Calculated properties

Within DFT (r2SCAN), Cu6F12Rh [No. 148] is found to have an E_hull of 117 meV per atom, a cohesive energy (E_coh) of 3.69 eV atom⁻¹, a DOS(EF) of 0.44 per eV per atom, an unrenormalized Sommerfeld coefficient γ0 of 19.9 mJ/(mol K²) and a density of 5.30 g/cm³.
S8Ta2TiV [No. 10] (on the lattice of HfTa2VS8) was studied in PBEsol+DMFT, where its γel equals 52.01 mJ/(mol K²).
Within PET-OMAD-S (machine-learned potential), AgIrRu2 [No. 47] is found to have a lowest Γ-point phonon frequency excluding acoustic modes (imaginary reported as negative) of 117.6 1/cm, an isotropically averaged linear thermal expansion coefficient (TEC) at 300 K of 9.655 ×10⁻⁶ K⁻¹, a macroscopic Grüneisen parameter at 300 K of 2.303, a molar heat capacity at constant pressure and 300 K of 96.44 J/(mol K) and a S at 298.15 K of 132.40 J/(mol K).
In the lab, CH2N4 (P1) shows a heat capacity of 76.51 J/(mol K) (298.15 K, vacuum adiabatic calorimetry). CH2N4 [P1] was studied in r2SCAN+rVV10, where its CV at 50 K equals 21.7 J/(mol K), its CV at 100 K equals 38.5 J/(mol K), its CV at 200 K equals 51.1 J/(mol K), its CV at 298 K equals 66.5 J/(mol K), its CV at 600 K equals 112.7 J/(mol K) and its CV at 1000 K equals 141.4 J/(mol K).
Within DFT (r2SCAN), Ni2Ti [No. 139] is found to have an E_hull of 68 meV per atom, a cohesive energy (E_coh) of 5.04 eV atom⁻¹, a DOS(EF) of 0.78 per eV per atom, an unrenormalized Sommerfeld coefficient γ0 of 5.49 mJ/(mol K²) and a density of 7.52 g/cm³.
Within PBEsol+DMFT, RhPdO2 [R-3m] is found to have a γel of 1.812 mJ/(mol K²).
Within PBEsol+DMFT, TiTaZn2 [P4/mmm] is found to have a γel of 12.548 mJ/(mol K²).
Within PBEsol+DMFT, Cu2Pt3Ti [No. 10] is found to have a γel of 6.180 mJ/(mol K²).
Within r2SCAN+U, ZnNiAlO4 [C2/c] is found to have a S_vib at 50 K of 2.8 J/(mol K), a S_vib at 100 K of 16.8 J/(mol K), a S_vib at 200 K of 59.5 J/(mol K), a S_vib at 298 K of 102.2 J/(mol K), a S_vib at 600 K of 203.0 J/(mol K) and a S_vib at 1000 K of 287.0 J/(mol K).
Within DFT (r2SCAN), La2PdRh4Sb3 [No. 115] is found to have an E_hull of 19 meV per atom, a cohesive energy (E_coh) of 5.00 eV atom⁻¹, a DOS(EF) of 0.55 per eV per atom, an unrenormalized Sommerfeld coefficient γ0 of 12.9 mJ/(mol K²), a density of 9.20 g/cm³ and a ΔEf with SOC of -0.858 eV atom⁻¹.
Within PBEsol+DMFT, the (10-10) surface of Nb2RuAl3 [P63/mmc] (4.5 Å film) is found to have a γel of 8.286 mJ/(mol K²).
Au5PtZn8 [No. 82] was studied in DFT (r2SCAN), where its E_hull equals 82 meV per atom, its cohesive energy (E_coh) equals 2.68 eV atom⁻¹, its DOS(EF) equals 0.29 per eV per atom, its unrenormalized Sommerfeld coefficient γ0 equals 9.5 mJ/(mol K²), its density equals 12.44 g/cm³ and its ΔEf with SOC equals -0.206 eV atom⁻¹.
Mg3NiPd2 [No. 123] was studied in PBEsol+DMFT, where its γel equals 6.300 mJ/(mol K²).
Within r2SCAN+rVV10, Ag3Br8Zr [No. 166] is found to have an E_hull of 27 meV per atom, a cohesive energy (E_coh) of 3.14 eV atom⁻¹, a DOS(EF) of 0.56 per eV per atom, an unrenormalized Sommerfeld coefficient γ0 of 15.8 mJ/(mol K²) and a density of 5.14 g/cm³.
BiNi2Te [No. 57] was studied in DFT (r2SCAN), where its E_hull equals 35 meV per atom, its cohesive energy (E_coh) equals 3.55 eV atom⁻¹, its DOS(EF) equals 0.57 per eV per atom, its unrenormalized Sommerfeld coefficient γ0 equals 5.36 mJ/(mol K²), its density equals 10.07 g/cm³ and its ΔEf with SOC equals -0.050 eV atom⁻¹.
Within PBEsol+DMFT, orthorhombic GdO3Ti is found to have a γel of 22.930 mJ/(mol K²).
type-II clathrate CsNa2Si17 was studied in DFT (r2SCAN), where its E_hull equals 0.0 meV per atom, its cohesive energy (E_coh) equals 4.16 eV atom⁻¹, its DOS(EF) equals 0.26 per eV per atom, its unrenormalized Sommerfeld coefficient γ0 equals 12.4 mJ/(mol K²) and its density equals 2.70 g/cm³.
Within DFT (r2SCAN), Al4InRh5 [No. 123] is found to have an E_hull of 4 meV per atom, a cohesive energy (E_coh) of 5.43 eV atom⁻¹, a DOS(EF) of 0.26 per eV per atom, an unrenormalized Sommerfeld coefficient γ0 of 6.1 mJ/(mol K²) and a density of 8.82 g/cm³.
V2Cu3Pd3 [C222] was studied in PBEsol+DMFT (remark: not the ground state), where its γel equals 75.448 mJ/(mol K²).
Within r2SCAN+U, F2GeO4V2 [No. 62] is found to have a CV at 50 K of 17.1 J/(mol K), a CV at 100 K of 59.4 J/(mol K), a CV at 200 K of 127.8 J/(mol K), a CV at 298 K of 165.6 J/(mol K), a CV at 600 K of 206.1 J/(mol K) and a CV at 1000 K of 216.9 J/(mol K).
Within DFT (r2SCAN), Au6MgPd5 [No. 71] is found to have an E_hull of 2 meV per atom, a cohesive energy (E_coh) of 3.82 eV atom⁻¹, a DOS(EF) of 0.31 per eV per atom, an unrenormalized Sommerfeld coefficient γ0 of 8.8 mJ/(mol K²), a density of 14.79 g/cm³ and a ΔEf with SOC of -0.266 eV atom⁻¹.
Within r2SCAN, quasi-harmonic to first order, at constant pressure, with the electrons' part, if any, CaNiO3 [Cmcm] is found to have a r2SCAN isobaric heat capacity at 300 K of 93.5 J/(mol K).
Within PBEsol+DMFT, the (11-20) surface of Ru2CoNi [R-3m] (3.9 Å film) is found to have a γel of 42.00 mJ/(mol K²).
SrLa2Ga6 [P6/mmm] was studied in DFT (r2SCAN), where its E_hull equals 10 meV per atom, its cohesive energy (E_coh) equals 3.70 eV atom⁻¹, its DOS(EF) equals 0.47 per eV per atom, its unrenormalized Sommerfeld coefficient γ0 equals 9.90 mJ/(mol K²) and its density equals 5.93 g/cm³.
SeTiZr [No. 129] was studied in DFT (r2SCAN), where its E_hull equals 67 meV per atom, its cohesive energy (E_coh) equals 5.27 eV atom⁻¹, its DOS(EF) equals 0.47 per eV per atom, its unrenormalized Sommerfeld coefficient γ0 equals 3.30 mJ/(mol K²) and its density equals 6.06 g/cm³.
HfNbPtS6 [No. 156] was studied in PBEsol+DMFT, where its γel equals 7.479 mJ/(mol K²).
Within DFT (r2SCAN), Ca2BiHfO6 [R3] is found to have a S_vib at 50 K of 15 J/(mol K), a S_vib at 100 K of 56 J/(mol K), a S_vib at 200 K of 149 J/(mol K), a S_vib at 298 K of 226 J/(mol K), a S_vib at 600 K of 383 J/(mol K) and a S_vib at 1000 K of 507 J/(mol K).
BaIn2O4 [No. 62] was studied in DFT (r2SCAN), where its CV at 50 K equals 27.3 J/(mol K), its CV at 100 K equals 68.6 J/(mol K), its CV at 200 K equals 123.2 J/(mol K), its CV at 298 K equals 146.3 J/(mol K), its CV at 600 K equals 166.6 J/(mol K) and its CV at 1000 K equals 171.5 J/(mol K).
Ba2CaO6W [No. 12] was studied in DFT (r2SCAN), where its CV at 50 K equals 55 J/(mol K), its CV at 100 K equals 110 J/(mol K), its CV at 200 K equals 173 J/(mol K), its CV at 298 K equals 204 J/(mol K), its CV at 600 K equals 235 J/(mol K) and its CV at 1000 K equals 244 J/(mol K).
Ni3Rh4 [No. 8] (at 7.5 GPa) was studied in PBEsol+DMFT, where its γel equals 50.323 mJ/(mol K²).
CN2O2Sm2 [No. 164] was studied in DFT (r2SCAN), where its S_vib at 50 K equals 9.8 J/(mol K), its S_vib at 100 K equals 37.1 J/(mol K), its S_vib at 200 K equals 94.5 J/(mol K), its S_vib at 298 K equals 141.4 J/(mol K), its S_vib at 600 K equals 241.5 J/(mol K) and its S_vib at 1000 K equals 322.7 J/(mol K).
Within r2SCAN+rVV10, amorphous silicon aluminum barium oxynitride (Si0.65Al0.23Ba0.12O1.306N0.306) (remark: a learned potential made the glass) is found to have a vibrational entropy (300 K) of 1.80 k_B per atom and a zero-point energy of 97.3 meV per atom.